DFT results

According to r2SCAN+rVV10, a film of YNiSb(110) on PbSe(110) has a work of separation of 2.00 J/m² and a shortest distance across of 2.50 Å.
At the r2SCAN meta-GGA level, ZnPdY4 in F-43m, #216 shows a root-mean-square Fermi velocity of 1.59 10⁵ m/s, a plasma frequency along a of 1.51 eV, a plasma frequency along b of 1.51 eV and a plasma frequency along c of 1.51 eV.
At the r2SCAN meta-GGA level, Sr2CaSn6N6 in R-3 shows a formation energy of -0.31 eV/atom.
According to r2SCAN meta-GGA, Sn2Ni2Ca in C2/m, #12 has a colour CIELAB (L*) of 73, a colour CIELAB (a*) of 6, a colour CIELAB (b*) of 8 and a colour CIELAB (C*) of 10.
Experiment gives InAgTe2 (I-42d) a smallest direct gap of 1.12 eV (300 K, absorption) and a band gap of 0.96 eV. At the HSE06 hybrid DFT level, chalcopyrite InAgTe2 shows a calculated least direct gap of 0.99 eV and a calculated band gap with spin-orbit coupling of 0.76 eV.
At the r2SCAN meta-GGA level, MnSr2S2F2 in P-4m2, #115 shows an elastic constant (C11) of 122 GPa, an elastic constant (C12) of 26.8 GPa, an elastic constant (C13) of 43.6 GPa, an elastic constant (C33) of 87.7 GPa, an elastic constant (C44) of 40.0 GPa and an elastic constant (C66) of 25.2 GPa.
According to r2SCAN+rVV10, Sn2ZrO4 in C2/m, #12 has a magnetic moment of 0.00 μB/atom.
According to r2SCAN+rVV10, a film of ZnGeP2(101) on CuAlS2(101), lattice match 2 has a work of separation of 1.19 J/m² and a shortest distance across of 2.18 Å.
At the r2SCAN meta-GGA level, BaMgAu2 in Pnma shows a mean Bader basin volume (Ba) of 27.5 Å³, a mean Bader basin volume (Mg) of 7.6 Å³ and a mean Bader basin volume (Au) of 35.7 Å³.
At the r2SCAN meta-GGA level, GaBiO3 in Pmc21, #26 shows an elastic constant (C44) of 48.6 GPa, an elastic constant (C55) of 59.7 GPa and an elastic constant (C66) of 84.6 GPa.
According to r2SCAN+U, CuBF5 in C2/c, #15 has a quadrupole coupling size (B) of 0.192 MHz and a highest NQR line (B) of 0.105 MHz.
At the r2SCAN+rVV10 level, Bi2Ag in C2/m, #12 shows a reflectance (450 nm) of 70 %, a reflectance (550 nm) of 73 %, a reflectance (633 nm) of 76 % and a reflectance (650 nm) of 76 %.